First-principles data

## Sn2SSe3, sheet
HSE06@PBE results
computed energy gap: 1.45 eV

## cubic BN, at 6 gigapascals
LDA results
computed energy gap: 4.38 eV
measured: BN (zincblende, F-43m) at ambient pressure: band gap 6.36 eV (298 K)

## H1 Li1 O2 Pb1 (P4/nmm, #129)
HSE results
computed energy gap: 2.93 eV

## Ag1 I1 (Cm, #8)
HSEsol results
computed energy gap: 1.38 eV
measured: Ag1 I1 (phase not stated): band gap 2.8 eV (298 K)

## F2 O1 Ti1 (Pm, #6)
HSE results
computed energy gap: 4.43 eV
measured: F2 O1 Ti1 (cubic, Pm-3m): band gap 2.97 eV (powder, UV-Vis diffuse reflectance)

## Li9Pd2O4F5 (Immm)
HSE results
computed energy gap: 3.58 eV

## Lu2 O5 Ti1 (C2/m, #12)
HSE results
computed energy gap: 4.52 eV

## tetragonal YOCl (P4/nmm)
PBE0@PBE results
computed energy gap: 7.46 eV

## Be1 Li1 O4 P1 (Pc, #7)
r²SCAN0 results
computed energy gap: 9.67 eV

## Ga1 N1, biaxial ε∥ = -1.5%, (11-20) plane
GW (G0W0@PBE) results
computed energy gap: 2.82 eV
measured: unstrained Ga1 N1 (wurtzite, P63mc): band gap 3.42 eV

## β-SrCN2
LDA results
computed energy gap: 3.03 eV

## Au2 Ba1 (P6/mmm, #191), biaxial ε∥ = +1%, (10-10) plane
PW91 results
computed energy gap: 0.00 eV

## Be1 Te1 (P-3m1, #164)
r²SCAN results
computed energy gap: 2.33 eV
measured: Be1 Te1 (F-43m): band gap 2.8 eV (indirect)

## chalcopyrite CuGaSe2 (I-42d, #122)
LDA results
computed energy gap: 0.22 eV
measured: band gap 1.7 eV (chalcopyrite)

## vacancy-ordered double perovskite Cs2SnCl6 (Fm-3m)
r²SCAN results
computed energy gap: 3.21 eV
measured: band gap 3.9 eV (vacancy-ordered double perovskite)

## Cu1 Ga1 Ge1 S4 (I-4, #82)
r²SCANh results
computed energy gap: 2.80 eV